Mg4Sb2O9 (P-3c1) | DFT-r2SCAN | density: 4.98 g/cm³ | energy above competing phases: -13 meV/atom | cohesive energy: 4.87 eV/atom
ZrCl4 (I41/amd) | r2SCAN+D4 | formation energy: -2.1 eV per atom; vs experiment: ZrCl4 (P2/c): formation enthalpy -230 kcal/mol (298 K)
Li3Ti4(N3)N6 (C2/m) | r2SCAN+D4 | volume: 10 Å³ per atom
Heusler Ni2TaGa | DFT-r2SCAN | mismatch between the filled Ni d states and palladium's: 0.48 eV
LaCoSi (P4/nmm) | DFT-PBE | density: 6.23 g/cm³ | energy above competing phases: -71 meV/atom | cohesive energy: 5.29 eV/atom | states at Fermi level: 0.45 per eV per atom
ordered W0.5Mo0.5Se2 (C2/m), isolated sheet, 3 layers | HSE06@PBE | surface electron affinity: 3.6 eV
Ta3VC2 (P3m1) | DFT-r2SCAN | lattice constant a: 3.067 Å | lattice constant c: 9.655 Å | density: 13.04 g/cm³ | mean distance to the nearest neighbour: 2.142 Å
alpha-GeTe (R3m), -2% biaxial strain in the (0001) plane | PET-OMAD-S (machine-learned potential) | volume: 26 Å³ per atom; vs experiment: unstrained GeTe (Fm-3m): volume 27.27 Å³/atom (diffraction)
P/Ge(111) at +2.5% strain | LDA | grafting energy: 1.03 eV per site | ionisation potential: 5.50 eV | electron affinity: 5.50 eV
BiNi3O6 (Cmcm) | r2SCAN+rVV10 | volume: 12 Å³ per atom
rhombohedral NaN3, at 10 GPa | DFT-r2SCAN | electron effective mass: 1.28 electron masses
zinc-blende BeSe (F-43m) | DFT-PBEsol | lattice constant a: 5.132 Å | density: 4.323 g/cm³ | mean distance to the nearest neighbour: 2.222 Å | mean distance from Be to its 4 nearest neighbours: 2.222 Å; vs experiment: a = 5.1 Å (zincblende (B3)), density 4.315 g/cm³ (sphalerite)
LiAgGe (P63/mmc) | DFT-r2SCAN | elastic Debye temperature: 241.0 K
cubic SrTaO3, (100) slab | DFT-r2SCAN | surface energy: 1.2 J/m²
In2GaAl2P5 (Cm), sulfur replacing phosphorus (site 3 of 5), 1 in 15 | DFT-PBEsol | substitution energy: 0.3 eV
Ca2Eu2Sb2O (I4/mmm) | DFT-PBE | largest atomic moment: 6.54 μB | magnetisation: 0.84 T | size of the spin polarisation at Fermi level: 99 % | lead of parallel spins over the best other order: 1 meV per magnetic atom